NaGeCl3 (R3c) by HSE06 hybrid DFT → computed bandgap energy 3.38 eV
ReOs (Pmma) by r2SCAN meta-GGA → calculated density 21.81 g cm⁻³, formation energy ΔE_cp relative to the most competing phases 13 meV/atom, cohesive energy 7.92 eV/atom, total density of states (TDOS) at E_F 0.64 per eV per atom
Tl2SiF6 (Fm-3m) by DFT (PBEsol) (remark: without LO-TO splitting) → highest phonon wavenumber at q = 0 (without LO–TO splitting) 704 1/cm [expt.: highest zone-centre phonon 690 cm⁻¹ (powder, ATR infrared spectroscopy)]
LiZnPS4 (I-4) by HSE06@PBE → computed bandgap energy 3.81 eV [expt.: band gap 3.38 eV (powder, optical gap)]